Formula & Symmetry & Case & Functional & Resistivity at 300 K [μΩ cm] & experiment \\
\hline
rhombohedral La2IrI & #166 & - & PBEsol & 61.4 & - \\
D022 HfAl3 & #139 & - & PBEsol & 9.8 & - \\
tetragonal YbPd2Ge2 & #139 & - & r2SCAN & 27.3 & - \\
hexagonal NbB2 & - & +2% uniaxial strain along [11-20], other dimensions held & PBEsol & 9.3 & unstrained NbB2 (P6/mmm): resistivity 12 μΩ cm (293 K) \\
tetragonal CuAl3 & #139 & - & PBEsol & 4.8 & - \\
orthorhombic YIn2 & #65 & - & PBEsol & 23.9 & - \\
AlB2-type TiB2 & #191 & - & r2SCAN & 6.9 & resistivity 9 μΩ cm (298 K, probably sintered sample) \\
tetragonal LuNi2B2C & #139 & - & PBEsol & 39.4 & resistivity 36 μΩ cm (single crystal, 300 K, dc transport) \\